{"formula": "ordered In₀.₂₅Ga₀.₅Al₀.₂₅Sb", "sg": "P4̄2m", "xc": "SevenNet-l3i5 (machine-learned potential)", "lowest optical-branch frequency at the BZ center (negative for an imaginary mode) [cm^-1]": 46.83}
{"formula": "Y₂AgHg", "sg": "Fm3̄m", "xc": "r2SCAN meta-GGA", "average net Bader charge per Y atom [e]": 1.64, "average net Bader charge per Ag atom [e]": -1.44, "average net Bader charge per Hg atom [e]": -1.84}
{"formula": "Na₂TlIn₆", "sg": "R3̄m", "xc": "r2SCAN meta-GGA", "imaginary part of the interband dielectric function at 3 eV": 8.0, "imaginary part of the interband dielectric function at 5 eV": 1.7}
{"formula": "Ca2Pt2In", "sg": "C2/c", "xc": "r2SCAN meta-GGA", "44 component of the elastic stiffness tensor in Voigt notation [GPa]": 27.1, "55 component of the elastic stiffness tensor in Voigt notation [GPa]": 36.6, "66 component of the elastic stiffness tensor in Voigt notation [GPa]": 33.9, "15 component of the elastic stiffness tensor in Voigt notation [GPa]": -14.8, "25 component of the elastic stiffness tensor in Voigt notation [GPa]": 3.3, "35 component of the elastic stiffness tensor in Voigt notation [GPa]": -8.4}
{"formula": "hexagonal close-packed Os (101̄0) contact on zircon-type NbBO₄ (110)", "xc": "r2SCAN+rVV10 with HSE06 band edges", "remark": "this method failed a lab check: a barrier's change between two metals on one substrate", "Ec − EF at the interface [eV]": 0.493, "EF − Ev at the interface [eV]": 3.81}
{"formula": "Cs2Nb3F9", "sg": "C2/m", "xc": "r2SCAN+rVV10", "mean atomic volume [Å³ per atom]": 18.7}
{"formula": "CsZnPO4", "sg": "Pnma", "xc": "r2SCAN meta-GGA", "density-of-states mass of conduction electrons [m_e]": 0.44, "conduction-band effective DOS at 300 K [cm⁻³]": 7.4e+18, "energy separation between the two lowest conduction bands [eV]": 1.47, "hole effective mass [m_e]": 4.7, "valence band DOS mass [m_e]": 9.1, "Nv at 300 K [cm⁻³]": 6.8e+20}
{"formula": "AlB₂PAs₂", "sg": "Imm2", "case": "+3.6% [010] uniaxial strain", "xc": "GGA-PBEsol", "lowest optical-branch frequency at the BZ center (negative for an imaginary mode) [cm^-1]": 141.3, "average κL at 300 K [W/mK]": 88.77, "κl,avg (300 K, no isotope scattering) [W/mK]": 89.64}
{"formula": "Mg₂Rh₂Si(100) surface", "sg": "P4/mbm", "case": "film 12.1 angstroms in thickness", "xc": "r2SCAN+SOC", "work function Φ [eV]": 3.72}
{"formula": "wolframite-type MnMoO₄", "xc": "revPBE+D3", "remark": "D3 may have made this false", "static k value": 26.3, "observed": "MnMoO4 (C2/m): static permittivity = 9.32 (polycrystal, 97% dense, microwave dielectric measurement)"}
{"formula": "ordered CdTe₀.₅Se₀.₂₅S₀.₂₅", "sg": "I4̄2m", "xc": "r2SCAN meta-GGA", "powder SHG coefficient [pm/V]": 33.6, "maximum second-order NLO coefficient d for co-polarized fundamental and SH waves [pm/V]": 45.9, "Miller coefficient [pm/V]": 0.164}
{"formula": "amorphous 62.4SiO₂·17.6La₂O₃·20HfO₂", "xc": "r2SCAN+rVV10", "remark": "a learned potential made the glass", "harmonic phonon specific heat at 100 K [kJ/(kg K)]": 0.179, "harmonic phonon specific heat at 150 K [kJ/(kg K)]": 0.262, "harmonic phonon specific heat at 200 K [kJ/(kg K)]": 0.326, "harmonic phonon specific heat at 250 K [kJ/(kg K)]": 0.377, "harmonic phonon specific heat at 300 K [kJ/(kg K)]": 0.418, "harmonic phonon specific heat at 400 K [kJ/(kg K)]": 0.477}
{"formula": "Mg₃RuRh₂Ga₃", "sg": "P6̄2m", "xc": "r2SCAN meta-GGA", "imaginary part of the interband dielectric function at 0.5 eV": 95, "imaginary part of the interband dielectric function at 0.75 eV": 57, "imaginary part of the interband dielectric function at 1 eV": 40, "imaginary part of the interband dielectric function at 1.25 eV": 27, "imaginary part of the interband dielectric function at 1.5 eV": 18, "imaginary part of the interband dielectric function at 2 eV": 16}
{"formula": "KHf₃N₄", "sg": "P6₃/mmc", "xc": "r2SCAN+rVV10", "B0 [GPa]": 166}
{"formula": "V₂FePt₃(001) surface", "sg": "Cmmm", "case": "terminated by 3 Pt over V₂Fe", "xc": "r2SCAN meta-GGA", "work function Φ [eV]": 4.84}
{"formula": "Cu₅Si", "sg": "Cm", "case": "Al at the Si position (Al_Si), 1 in every 6 substituted", "xc": "PET-MAD-S 1.6 (machine-learned potential)", "ΔE_sub [eV]": -0.46}
{"formula": "C₁₆H₁₆N₂", "sg": "P2₁/c", "xc": "r2SCAN+rVV10 shifted to the HSE06 gap", "n∞": 1.89, "electronic contribution to the dielectric constant": 3.58, "optical constant n at 589 nm": 2.04, "double refraction at long wavelengths": 0.572, "optical birefringence at 589 nm": 0.801, "Abbe's number": 6.2}
{"formula": "Al₂Te₅", "sg": "I4/m", "case": "temperature: 300 K", "xc": "r2SCAN+rVV10", "κL,a [W/mK]": 2.7, "lattice contribution to the b-axis thermal conductivity [W/mK]": 2.7, "lattice thermal conductivity along the c axis [W/mK]": 4.1}
{"formula": "BaAsSe₃", "sg": "P2₁/c", "case": "temperature: 600 K", "xc": "r2SCAN+rVV10", "κL,a [W/mK]": 0.50, "lattice contribution to the b-axis thermal conductivity [W/mK]": 0.47, "lattice thermal conductivity along the c axis [W/mK]": 0.63}
{"formula": "Mg₂Pd₅Au", "sg": "Pbam", "xc": "r2SCAN meta-GGA", "imaginary part of the interband dielectric function at 3 eV": 11, "imaginary part of the interband dielectric function at 5 eV": 4.6}
{"formula": "Nb₄AlC₂S", "sg": "P6̄m2", "xc": "r2SCAN meta-GGA", "Bader volume averaged over Nb sites [Å3]": 13.5, "Bader volume averaged over Al sites [Å3]": 19.1, "Bader volume averaged over C sites [Å3]": 11.3, "Bader volume averaged over S sites [Å3]": 18.0}
{"formula": "wurtzite GaSb", "sg": "P6₃mc", "case": "N at the Sb position (N_Sb), growth conditions giving the lowest defect formation energy", "xc": "r2SCAN+rVV10 with HSE06 band edges", "defect formation energy of the 0 charge state for EF at the valence band edge [eV]": 2.45}
{"formula": "CdSe", "sg": "R3m", "xc": "r2SCAN+SOC", "remark": "The undoped crystal's own electrons and holes change the coefficient by 10 μV/K or more up to 10¹⁸ per cm³ at 900 K, and the second set's often at heavier doping and lower temperature too. Those values hang on the gap, and on giving electrons and holes the same relaxation time. r2SCAN usually makes a gap too narrow. HSE06 gives these bands a gap of 1.44 eV", "undoped thermopower at 600 K with ∇T along a [μV/K]": -665, "undoped thermopower at 900 K with ∇T along a [μV/K]": -442, "Sc (undoped, 600 K) [μV/K]": -688, "Sc (undoped, 900 K) [μV/K]": -464}
{"formula": "Ba₂Nd₂Cu₂Ti₂O₁₁", "sg": "P4/mmm", "xc": "r2SCAN meta-GGA", "ab-plane effective electron mass [m_e]": 0.68, "electron effective mass along c [m_e]": 46}